Computed values

Sc(HCO2)3 [R-3c]
functional: r2SCAN+rVV10
CV,m at 50 K: 43 J/(mol K)
CV,m at 100 K: 91 J/(mol K)
CV,m at 200 K: 144 J/(mol K)
CV,m at 298 K: 174 J/(mol K)
CV,m at 600 K: 234 J/(mol K)
CV,m at 1000 K: 274 J/(mol K)

Nb6AlAu [Pm-3]
functional: PBEsol+DMFT
Sommerfeld parameter γ: 42.200 mJ/(mol K²)

Eu2O(OH)2 [P-3m1]
functional: r2SCAN+rVV10
energy above hull (E_hull): 98 meV per atom
cohesive energy (E_coh): 4.81 eV atom⁻¹
N(EF): 0.17 per eV per atom
γ_bare: 2.73 mJ/(mol K²)
D_calc: 6.25 g/cm3

Pt5ZnGa2 [Cmmm]
functional: DFT (r2SCAN)
energy above hull (E_hull): 2 meV per atom
cohesive energy (E_coh): 5.03 eV atom⁻¹
N(EF): 0.14 per eV per atom
γ_bare: 2.56 mJ/(mol K²)
D_calc: 16.68 g/cm3
formation energy with SOC: -0.552 eV atom⁻¹

VFeRuSi [F-43m], double counting: fixed, bands: pbesol, kelvin: 600
functional: PBEsol+DMFT at 600 K with a fixed double counting
magnetic-ion share of the DMFT DOS at the gap edge where that share is smaller (0 if gapless or if a wide band sets the gap): 0.00 %
electronic heat capacity coefficient by DMFT: 25.6 mJ/(mol K²)

Pd8GeTe2 [R3c]
functional: r2SCAN, harmonic
r²SCAN-calculated S_vib at 298 K: 472 J/(mol K)
highest Γ-point phonon frequency without LO-TO splitting (r2SCAN): 217 cm⁻¹
largest imaginary phonon frequency (r2SCAN, given as negative, 0 if none): 0 cm⁻¹
lowest Γ-point optical phonon frequency (r2SCAN, negative if imaginary): 26 cm⁻¹
r²SCAN mean phonon frequency: 116 cm⁻¹
r2SCAN zero-point vibrational energy: 21.5 meV per atom

Ni10SnSb [C2/m]
functional: PBEsol+DMFT
Sommerfeld parameter γ: 56.39 mJ/(mol K²)

Ir2AuSn4 [R-3m]
functional: DFT (r2SCAN)
energy above hull (E_hull): 9 meV per atom
cohesive energy (E_coh): 4.63 eV atom⁻¹
N(EF): 0.36 per eV per atom
γ_bare: 5.95 mJ/(mol K²)
D_calc: 11.79 g/cm3
formation energy with SOC: -0.236 eV atom⁻¹

CaLa2VO6 [P21/c]
functional: r2SCAN+U
lattice vibrational entropy at 50 K: 16 J/(mol K)
lattice vibrational entropy at 100 K: 58 J/(mol K)
lattice vibrational entropy at 200 K: 146 J/(mol K)
lattice vibrational entropy at 298 K: 220 J/(mol K)
lattice vibrational entropy at 600 K: 376 J/(mol K)
lattice vibrational entropy at 1000 K: 499 J/(mol K)

BaSn2O5 [Cmmm]
functional: PET-MAD, harmonic, on a structure that the potential relaxed and DFT didn't
upper-to-lower edge frequency ratio of the lowest phonon band gap (machine-learning potential, 1 if no gap): 1
zero-point vibrational energy (ZPVE) from a machine-learning interatomic potential: 59.8 meV per atom
S_vib (298 K, MLIP): 173.6 J/(mol K)

Zr4AuInN2 [P-6m2]
functional: DFT (r2SCAN)
energy above hull (E_hull): 55 meV per atom
cohesive energy (E_coh): 5.99 eV atom⁻¹
N(EF): 0.41 per eV per atom
γ_bare: 7.68 mJ/(mol K²)
D_calc: 8.60 g/cm3
formation energy with SOC: -1.227 eV atom⁻¹

CoInCu4 [Pm]
functional: PBEsol+DMFT
Sommerfeld parameter γ: 23.448 mJ/(mol K²)

Ag2CuBrCl3 [R-3m]
functional: r2SCAN+U
energy above hull (E_hull): 50 meV per atom
N(EF): 0.67 per eV per atom
γ_bare: 11.13 mJ/(mol K²)
D_calc: 4.84 g/cm3

Ni5GaP [P4/mmm]
functional: PBEsol+DMFT
Sommerfeld parameter γ: 3.318 mJ/(mol K²)

Y2VIr2Rh [C2/m]
functional: PBEsol+DMFT
Sommerfeld parameter γ: 9.930 mJ/(mol K²)

K2LiMnAs2 [Ibam]
functional: r2SCAN+rVV10
energy above hull (E_hull): 14 meV per atom
cohesive energy (E_coh): 2.84 eV atom⁻¹
N(EF): 0.21 per eV per atom
γ_bare: 2.94 mJ/(mol K²)
D_calc: 3.25 g/cm3

MgZrO3 [R3c]
functional: DFT (r2SCAN)
CV,m at 50 K: 7.5 J/(mol K)
CV,m at 100 K: 30.5 J/(mol K)
CV,m at 200 K: 73.0 J/(mol K)
CV,m at 298 K: 94.5 J/(mol K)
CV,m at 600 K: 115.5 J/(mol K)
CV,m at 1000 K: 121.5 J/(mol K)

Be5Zr [P6/mmm]
functional: DFT-PBEsol
softest optical mode frequency at q = 0 (negative if unstable): 268.7 cm⁻¹
directionally averaged linear coefficient of thermal expansion (CTE) at room temperature: 8.592 ×10⁻⁶ K⁻¹
Grüneisen parameter at room temperature: 1.199
isobaric heat capacity at room temperature: 104.34 J/(mol K)
entropy at 298.15 K: 79.02 J/(mol K)

Mn [P63/mmc]
functional: PBEsol+DMFT
Sommerfeld parameter γ: 4.987 mJ/(mol K²)
experimental value: Mn (cubic): Sommerfeld coefficient 14 mJ/(mol K²)

Sr2Ni [Pnma]
functional: r2SCAN+rVV10
energy above hull (E_hull): 34 meV per atom
cohesive energy (E_coh): 2.91 eV atom⁻¹
N(EF): 0.60 per eV per atom
γ_bare: 4.23 mJ/(mol K²)
D_calc: 3.57 g/cm3

rocksalt TmBi
functional: r2SCAN+rVV10
CV,m at 50 K: 29.2 J/(mol K)
CV,m at 100 K: 42.8 J/(mol K)
CV,m at 200 K: 48.0 J/(mol K)
CV,m at 298 K: 49.0 J/(mol K)
CV,m at 600 K: 49.6 J/(mol K)
CV,m at 1000 K: 49.8 J/(mol K)

monoclinic Li2CO3
functional: DFT (r2SCAN)
CV,m at 50 K: 10.8 J/(mol K)
CV,m at 100 K: 33.6 J/(mol K)
CV,m at 200 K: 69.0 J/(mol K)
CV,m at 298 K: 91.2 J/(mol K)
CV,m at 600 K: 124.2 J/(mol K)
CV,m at 1000 K: 138.6 J/(mol K)
experimental value: heat capacity 99.12 J/(mol K) (298.15 K, evaluated compilation)

SrPt2In2 [C2/m]
functional: DFT (r2SCAN)
energy above hull (E_hull): 31 meV per atom
cohesive energy (E_coh): 4.37 eV atom⁻¹
N(EF): 0.36 per eV per atom
γ_bare: 4.30 mJ/(mol K²)
D_calc: 9.83 g/cm3
formation energy with SOC: -0.750 eV atom⁻¹

YAgAl3 [I4mm]
functional: DFT (r2SCAN)
energy above hull (E_hull): 4 meV per atom
cohesive energy (E_coh): 3.96 eV atom⁻¹
N(EF): 0.20 per eV per atom
γ_bare: 2.30 mJ/(mol K²)
D_calc: 4.71 g/cm3